{"formula": "O4TiZr", "sg": "C2/m", "xc": "mBJ", "computed lowest direct band-gap energy E_dir [eV]": 4.047, "lab value": "O4TiZr (alloy, Pbcn): band gap 3.65 eV (diffuse reflectance at room temperature)"}
{"formula": "Pb2Se3Te2Zn3", "sg": "R3m", "case": "at p = 1 GPa", "xc": "DFT (PBEsol)", "computed lowest direct band-gap energy E_dir [eV]": 1.013}
{"formula": "15R-SiC", "sg": "R3m", "case": "-1.6% uniaxial strain along [1-100]", "xc": "hybrid DFT (HSE06)", "computed lowest direct band-gap energy E_dir [eV]": 4.280, "lab value": "unstrained SiC (3C, F-43m): smallest direct gap 6.0 eV (298 K)"}
{"formula": "Ca3GeSe4", "sg": "P4/mmm", "case": "cell parameters taken from Ca3SnSe4", "xc": "DFT (r2SCAN)", "computed lowest direct band-gap energy E_dir [eV]": 1.191}
{"formula": "Al2AsInP2", "sg": "I-4m2", "case": "-4.5% (110) biaxial strain", "xc": "r2SCAN+D4", "computed lowest direct band-gap energy E_dir [eV]": 1.740}
{"formula": "Al2Se4Zn", "sg": "P-42m", "case": "+1.5% axial strain along [110] at fixed cross-section", "xc": "hybrid DFT (HSE06)", "remark": "doubtful: the differences between the cells may be largely numerical noise or rounding", "computed lowest direct band-gap energy E_dir [eV]": 2.917, "lab value": "unstrained Al2Se4Zn (I-4): band gap 3.68 eV (single crystal, 10 K, direct, from A exciton series limit, E||c, excitonic reflection spectra)"}
{"formula": "Sr3Ge2O7", "sg": "I4/mmm", "xc": "DFT (PBEsol)", "computed lowest direct band-gap energy E_dir [eV]": 2.249}
{"formula": "Mg2S3SeZn2", "sg": "R3m", "case": "cell parameters taken from Cd2Zn2S3Se", "xc": "B1WC", "computed lowest direct band-gap energy E_dir [eV]": 2.615}